DFT results

Pd-Pt-Ag compound Pd3Pt3Ag2 in C2/m, No. 12 | r2SCAN meta-GGA | E_hull 45 meV atom⁻¹ | cohesive energy Ec 4.40 eV atom⁻¹ | Fermi-level density of states 1.19 per eV per atom | band value of the electronic specific heat coefficient 22.48 mJ/(mol K²) | ρ_calc 14.94 g/cm³ | ΔHf (incl. SOC) -0.018 eV atom⁻¹
Sr-Ag-In compound SrAg3In in Imma, No. 74 | r2SCAN meta-GGA | E_hull 86 meV atom⁻¹ | cohesive energy Ec 2.77 eV atom⁻¹ | Fermi-level density of states 0.54 per eV per atom | band value of the electronic specific heat coefficient 6.35 mJ/(mol K²) | ρ_calc 7.20 g/cm³
SrCu2Zn4 in I4/mmm | r2SCAN meta-GGA | E_hull 104 meV atom⁻¹ | cohesive energy Ec 2.32 eV atom⁻¹ | Fermi-level density of states 0.30 per eV per atom | band value of the electronic specific heat coefficient 4.90 mJ/(mol K²) | ρ_calc 6.99 g/cm³
Cr-Co compound Cr3Co in Pm-3n, No. 223, using the Cr3Pd cell parameters | PBEsol+DMFT | Sommerfeld coefficient γ 35.712 mJ/(mol K²)
Ca2Pd3AgSb4 in P-4m2 | r2SCAN meta-GGA | E_hull 53 meV atom⁻¹ | cohesive energy Ec 3.62 eV atom⁻¹ | Fermi-level density of states 0.31 per eV per atom | band value of the electronic specific heat coefficient 7.3 mJ/(mol K²) | ρ_calc 7.15 g/cm³ | ΔHf (incl. SOC) -0.660 eV atom⁻¹
Rb3Ce3YS8 in R-3m | r²SCAN+rVV10 | E_hull 18 meV atom⁻¹ | cohesive energy Ec 5.09 eV atom⁻¹ | Fermi-level density of states 0.92 per eV per atom | band value of the electronic specific heat coefficient 32.5 mJ/(mol K²) | ρ_calc 3.74 g/cm³
copper tin fluoride (CuSnF6) in C2/c, No. 15 | r2SCAN meta-GGA | vibrational entropy S_vib at T = 50 K 16.8 J/(mol K) | vibrational entropy S_vib at T = 100 K 56.8 J/(mol K) | vibrational entropy S_vib at T = 200 K 135.2 J/(mol K) | vibrational entropy S_vib at T = 298 K 196.8 J/(mol K) | vibrational entropy S_vib at T = 600 K 322.4 J/(mol K) | vibrational entropy S_vib at T = 1000 K 421.6 J/(mol K)
iron diboride (FeB2) in P6/mmm, No. 191 | r²SCAN, quasi-harmonic to first order, at constant pressure, with the electrons' part, if any | constant-pressure heat capacity Cp at 300 K computed with the r2SCAN functional 50.1 J/(mol K)
lanthanum nickel oxide (LaNiO3) in Pnma, No. 62 | r2SCAN meta-GGA | E_hull 0.0 meV atom⁻¹ | cohesive energy Ec 5.91 eV atom⁻¹ | Fermi-level density of states 0.11 per eV per atom | band value of the electronic specific heat coefficient 1.35 mJ/(mol K²) | ρ_calc 7.23 g/cm³ [expt.: LaNiO3 (R-3c): Sommerfeld coefficient = 11.7 mJ/(mol K²) (on a single crystal); LaNiO3 (rhombohedral, R-3c): density = 7.219 g/cm³]
Mn3As2 in Cmc21 | r2SCAN meta-GGA | E_hull 29 meV atom⁻¹ | cohesive energy Ec 3.49 eV atom⁻¹ | Fermi-level density of states 0.22 per eV per atom | band value of the electronic specific heat coefficient 2.55 mJ/(mol K²) | ρ_calc 6.09 g/cm³
Ga-Al compound Ga3Al4 in Immm, No. 71 | r2SCAN meta-GGA | E_hull 83 meV atom⁻¹ | cohesive energy Ec 3.19 eV atom⁻¹ | Fermi-level density of states 0.37 per eV per atom | band value of the electronic specific heat coefficient 6.16 mJ/(mol K²) | ρ_calc 4.58 g/cm³
lithium neptunium zirconium sulfide (Li3Np2ZrS6) in C2/m, No. 12 | r2SCAN meta-GGA | E_hull 49 meV atom⁻¹ | cohesive energy Ec 4.90 eV atom⁻¹ | Fermi-level density of states 0.27 per eV per atom | band value of the electronic specific heat coefficient 7.8 mJ/(mol K²) | ρ_calc 5.30 g/cm³ | ΔHf (incl. SOC) -1.799 eV atom⁻¹
lithium indium rhodium oxide (LiInRh4O8) in F-43m, No. 216 | r2SCAN meta-GGA | constant-volume heat capacity at 50 K 27 J/(mol K) | constant-volume heat capacity at 100 K 83 J/(mol K) | constant-volume heat capacity at 200 K 193 J/(mol K) | constant-volume heat capacity at 298 K 258 J/(mol K) | constant-volume heat capacity at 600 K 322 J/(mol K) | constant-volume heat capacity at 1000 K 339 J/(mol K)
SrCaZnSb2 in Cmc21 | r²SCAN+rVV10 | vibrational entropy S_vib at T = 50 K 30.0 J/(mol K) | vibrational entropy S_vib at T = 100 K 83.0 J/(mol K) | vibrational entropy S_vib at T = 200 K 157.5 J/(mol K) | vibrational entropy S_vib at T = 298 K 205.0 J/(mol K) | vibrational entropy S_vib at T = 600 K 290.5 J/(mol K) | vibrational entropy S_vib at T = 1000 K 354.0 J/(mol K)
Ba-Pd-In compound Ba3Pd6In5 in Immm, No. 71 | r2SCAN meta-GGA | E_hull 49 meV atom⁻¹ | cohesive energy Ec 3.70 eV atom⁻¹ | Fermi-level density of states 0.48 per eV per atom | band value of the electronic specific heat coefficient 15.8 mJ/(mol K²) | ρ_calc 8.03 g/cm³
scandium zirconium aluminum nitride (ScZr2AlN) in P4/mmm, No. 123 | r2SCAN meta-GGA | E_hull 80 meV atom⁻¹ | cohesive energy Ec 5.81 eV atom⁻¹ | Fermi-level density of states 0.63 per eV per atom | band value of the electronic specific heat coefficient 7.40 mJ/(mol K²) | ρ_calc 5.13 g/cm³
calcium chromium niobium oxide (Ca2CrNbO6) in P21/c, No. 14 | r²SCAN+U, quasi-harmonic to first order, at constant pressure, with the electrons' part, if any | r2SCAN+U isobaric heat capacity at 300 K 195 J/(mol K)
YScCSe in P-6m2 | r2SCAN meta-GGA | E_hull 37 meV atom⁻¹ | cohesive energy Ec 5.93 eV atom⁻¹ | Fermi-level density of states 0.016 per eV per atom | band value of the electronic specific heat coefficient 0.16 mJ/(mol K²) | ρ_calc 5.09 g/cm³
niobium molybdenum tin germanide (Nb3Mo3SnGe) in R3, No. 146 | a learned potential, harmonic, on a structure that the potential relaxed and DFT didn't | upper-to-lower edge frequency ratio of the lowest phonon band gap (machine-learning potential, 1 if no gap) 1 | zero-point energy from a machine-learned potential 34.8 meV atom⁻¹ | MLIP vibrational entropy S_vib at 298 K 236.0 J/(mol K)
Cu2AgZn2 in P4/mbm | r2SCAN meta-GGA | E_hull 58 meV atom⁻¹ | cohesive energy Ec 2.75 eV atom⁻¹ | Fermi-level density of states 0.24 per eV per atom | band value of the electronic specific heat coefficient 2.85 mJ/(mol K²) | ρ_calc 8.87 g/cm³
Sr-celsian (strontium aluminosilicate) (SrAl2Si2O8) in C2/c, No. 15 | r2SCAN meta-GGA | vibrational entropy S_vib at T = 50 K 18 J/(mol K) | vibrational entropy S_vib at T = 100 K 58 J/(mol K) | vibrational entropy S_vib at T = 200 K 142 J/(mol K) | vibrational entropy S_vib at T = 298 K 216 J/(mol K) | vibrational entropy S_vib at T = 600 K 389 J/(mol K) | vibrational entropy S_vib at T = 1000 K 540 J/(mol K)
Ti-Ni-Al compound TiNi2Al in I4/mmm, No. 139 | PBEsol+DMFT | Sommerfeld coefficient γ 10.092 mJ/(mol K²) [expt.: TiNi2Al (Heusler, Fm-3m): Sommerfeld coefficient = 13.368 mJ/(mol K²)]
Y-Ru-Au compound Y3Ru2Au in P4/mmm, No. 123 | PBEsol+DMFT | Sommerfeld coefficient γ 9.300 mJ/(mol K²)
Pd-In compound PdIn5 in Pmma, No. 51 | r2SCAN meta-GGA | cohesive energy Ec 2.91 eV atom⁻¹ | Fermi-level density of states 0.35 per eV per atom | band value of the electronic specific heat coefficient 4.86 mJ/(mol K²) | ρ_calc 8.03 g/cm³